{"formula": "CuLa₄LiO₈", "sg": "Cmmm, No. 65", "xc": "r²SCAN + SOC", "remark": "The undoped crystal's own electrons and holes change the coefficient by 10 μV/K or more up to 10¹⁹ per cm³ at 900 K, and the second set's often at heavier doping and lower temperature too. Those values hang on the gap, and on giving electrons and holes the same relaxation time. r2SCAN usually makes a gap too narrow. HSE06 gives these bands a gap of 2.64 eV", "undoped conductivity over relaxation time (600 K) [×10¹⁸ per Ω m s]": 0.00023, "undoped conductivity over relaxation time (900 K) [×10¹⁸ per Ω m s]": 0.013}
{"formula": "Ru₂CoLa₆", "sg": "P2₁/c, No. 14", "case": "ruthenium-99 Mössbauer spectra", "xc": "r²SCAN", "isomer shift against Ru metal (Ru) [mm/s]": 0.09, "quadrupole coupling (Ru) [mm/s]": -0.70, "field gradient Vzz (Ru) [×10²¹ V/m²]": -9.08, "field gradient's asymmetry (Ru)": 0.07}
{"formula": "tin(II) oxysulfate", "sg": "P4̄2₁c, No. 114", "case": "vacancy on the O sublattice (V(O)), site 8e at 0.16 0.72 0.01", "xc": "HSE06", "remark": "further charges may be stable; From another starting structure this defect rearranged the whole cell, so a lower form exists, its energies are upper limits, and its levels may be wrong", "transition level above valence band (+2/0) [eV]": 0.74, "transition level below conduction band (+2/0) [eV]": 3.85}
{"formula": "MnAgBr₃", "sg": "C2/m, No. 12", "xc": "r²SCAN+U+rVV10", "distance to the next valence band of its spin [eV]": 0.02}
{"formula": "Sr3MgIn2", "sg": "P4/mmm", "xc": "r²SCAN", "absorption of a small sphere in water (400 to 700 nm) [μm²/μm³]": 32, "absorption of a small sphere in water (700 to 1350 nm) [μm²/μm³]": 7.0}
{"formula": "Na₂HPO₃·5H₂O", "sg": "Pmn2₁, No. 31", "xc": "r²SCAN+rVV10", "mean phonon frequency (Na) [cm-1]": 186, "mean phonon frequency (H) [cm-1]": 1681, "mean phonon frequency (P) [cm-1]": 573, "mean phonon frequency (O) [cm-1]": 403}
{"formula": "A15 Nb3Pt", "sg": "Pm-3n", "measured": "volume 17.13 Å³/atom (diffraction)", "xc": "r²SCAN", "volume [Å³ per atom]": 17.3}
{"formula": "K2MgTe2", "sg": "Ibam", "xc": "r²SCAN+rVV10", "distance to the next valence band [eV]": 0.12}
{"formula": "YIr12B6", "sg": "R-3m", "xc": "r²SCAN", "states at Fermi level with spin-orbit coupling [per eV per atom]": 0.66, "cohesive energy with spin-orbit coupling [eV/atom]": 6.48}
{"formula": "C₂H₁₄N₆O₆P₂Zn", "sg": "Fdd2, No. 43", "xc": "r²SCAN+rVV10", "formation energy [eV per atom]": -0.87}
{"formula": "TcMo₂", "sg": "P4₂/mmc, No. 131", "case": "(111) face", "xc": "r²SCAN+rVV10", "surface energy [J/m²]": 3.57}
{"formula": "GaTaSe4", "sg": "P2/c", "xc": "GGA-PBEsol", "remark": "without LO-TO splitting", "highest zone-center phonon frequency [cm⁻¹]": 268}
{"formula": "gold (111)/strontium (0001) interface", "xc": "r²SCAN+rVV10", "work of separation [J/m²]": 2.28, "shortest distance across [Å]": 2.91, "contact potential [eV]": 2.44}
{"formula": "ferric phosphate", "sg": "Pna2₁, No. 33", "xc": "r²SCAN+U", "net magnetic moment [μB per atom]": 0.00}
{"formula": "Ti4IrGa", "sg": "C2/m", "xc": "r²SCAN", "plasma frequency [eV]": 3.34, "rms Fermi velocity [×10⁵ m/s]": 3.21, "resistivity times mean free path [×10⁻¹⁶ Ω m²]": 15.0, "lowest plasma frequency [eV]": 2.45, "highest plasma frequency [eV]": 4.29, "resistivity times mean free path along best axis [×10⁻¹⁶ Ω m²]": 9.60}
{"formula": "CuNb2S4", "sg": "P3m1", "xc": "r²SCAN+rVV10", "exfoliation energy [meV/Å²]": 24.6, "exfoliation energy [meV/atom]": 35, "exfoliation energy from a better stacking [meV/Å²]": 26.7, "layer states at Fermi level [per eV per atom]": 0.34, "layer step in vacuum level [eV]": 0.09}
{"formula": "phenakite-type lithium tetrafluoroberyllate", "case": "(101̄1) face, Be-terminated, with Li beneath, from the bulk band edges", "xc": "r²SCAN", "surface electron affinity [eV]": 0.45}
{"formula": "Ti₂Eu₂O₇", "sg": "Fd3̄m, No. 227", "xc": "r²SCAN", "elastic constant (C11) [GPa]": 328, "elastic constant (C12) [GPa]": 123, "elastic constant (C44) [GPa]": 103}
{"formula": "NdPS4", "sg": "I41/acd", "xc": "r²SCAN", "remark": "4f levels left out", "gap slope with pressure [meV/GPa]": 38.8, "theoretical gap slope with log volume [eV]": -1.55, "theoretical least direct gap slope with log volume [eV]": -1.65, "hydrostatic bulk modulus [GPa]": 39.8}
{"formula": "MnC2O4·2H2O", "sg": "C2/c", "case": "(001) surface, ending in 2 O over CH2", "xc": "r²SCAN+U+rVV10", "theoretical gap at face [eV]": 2.56}
{"formula": "TeOF₂", "sg": "P2₁, No. 4", "case": "electrons as charge carriers", "xc": "r²SCAN + SOC", "Seebeck coefficient at 600 K (doping 1e+18 per cm³) [μV/K]": -681, "Seebeck coefficient at 600 K (doping 1e+19 per cm³) [μV/K]": -483, "Seebeck coefficient at 600 K (doping 1e+20 per cm³) [μV/K]": -287, "Seebeck coefficient at 600 K (doping 1e+21 per cm³) [μV/K]": -116}
{"formula": "ScW2B6", "sg": "P6/mmm", "xc": "LAK", "formation energy [eV per atom]": -0.42}
{"formula": "Ge₄TeSe₃", "sg": "R3m, No. 160", "case": "Se-site F (F(Se))", "xc": "HSE06", "transition level below conduction band (+1/0) [eV]": 0.00}
{"formula": "potassium metavanadate", "sg": "Pbcm, No. 57", "xc": "r²SCAN", "electron mass (along c) [m_e]": 2.2, "electron mass (along b) [m_e]": 14, "electron mass (along a) [m_e]": 19}